DFT results

Task: estimate the r2SCAN result for Y3AlO6 (Cmc21).
Answer: heat of formation -3.7 eV atom⁻¹

Q: What does r2SCAN give for Y3Pt7Si4 (C2/m)?
A: The heat of formation is -1.2 eV atom⁻¹.

Task: estimate the r2SCAN result for cubic Gd3GaN (Pm-3m).
Answer: heat of formation -1.0 eV atom⁻¹

Q: What does vdW-DF3-opt1 give for orthorhombic TiNb3Ga4 (Pmm2)?
A: The heat of formation is -0.4 eV atom⁻¹.

Task: estimate the r2SCAN result for orthorhombic CoOs (Pmma).
Answer: heat of formation 0.2 eV atom⁻¹

Q: What does r2SCAN give for monoclinic ScHfTa2Nb2O3N7 (Cm)?
A: The heat of formation is -2.0 eV atom⁻¹.

Q: What does r2SCAN give for tetragonal Sn5S4Se (I4/mmm)?
A: The heat of formation is -0.4 eV atom⁻¹.

Q: What does r2SCAN+rVV10 give for trigonal Ga2B4N5P (P3m1)?
A: The heat of formation is 0.0 eV atom⁻¹.

Task: estimate the r2SCAN+rVV10 result for triclinic C12H34Cl6O14Tb2 (P-1).
Answer: heat of formation -0.9 eV atom⁻¹

Task: estimate the r2SCAN result for tetragonal LaYPt (P4/nmm).
Answer: heat of formation -0.9 eV atom⁻¹

Task: estimate the HSE06 result for trigonal Al15RuW8O48 (P312).
Answer: heat of formation -2.6 eV atom⁻¹

Q: What does r2SCAN give for rhombohedral BiCd3GaO6 (R3m)?
A: The heat of formation is -1.4 eV atom⁻¹.

Q: What does optB88-vdW give for triclinic Mg4Pt3AuAlGa (P1) (remark: doubtful: it includes the strain energy of another functional's geometry)?
A: The heat of formation is -0.8 eV atom⁻¹.

Task: estimate the r2SCAN+rVV10 result for RbGdCuSe3 (Cmcm).
Answer: heat of formation -1.4 eV atom⁻¹

Q: What does r2SCAN give for BaBi2Ga2O7 (C2)?
A: The heat of formation is -1.9 eV atom⁻¹.

Q: What does r2SCAN+U give for monoclinic NaCuAsO4 (P2_1/c)?
A: The heat of formation is -1.5 eV atom⁻¹.

Task: estimate the HSE06+D3 result for CuSCN (Pbca).
Answer: heat of formation 0.2 eV atom⁻¹

Q: What does PBEsol give for orthorhombic LaAuZn2Ga (Imm2)?
A: The heat of formation is -0.5 eV atom⁻¹.

Q: What does r2SCAN give for SrCu3O4 (Cmmm)?
A: The heat of formation is -1.3 eV atom⁻¹.

Q: What does r2SCAN give for tetragonal Fe3Co3Ni2 (P4mm)?
A: The heat of formation is -0.1 eV atom⁻¹.

Task: estimate the HSE06 result for trigonal K2Bi3Sc2TiOs3O18 (P3).
Answer: heat of formation -1.8 eV atom⁻¹

Task: estimate the r2SCAN result for orthorhombic Li2Mg11Cd4Ge2Te18 (C222).
Answer: heat of formation -0.8 eV atom⁻¹

Q: What does r2SCAN give for a random substitutional alloy of Zr2Se0.75S0.25 (Pnnm)?
A: The heat of formation is -1.1 eV atom⁻¹.

Q: What does r2SCAN give for ScAu (Pm-3m)?
A: The heat of formation is -0.9 eV atom⁻¹.
Measurements on it find a formation enthalpy of -152 kJ/mol, or -0.789 eV/atom.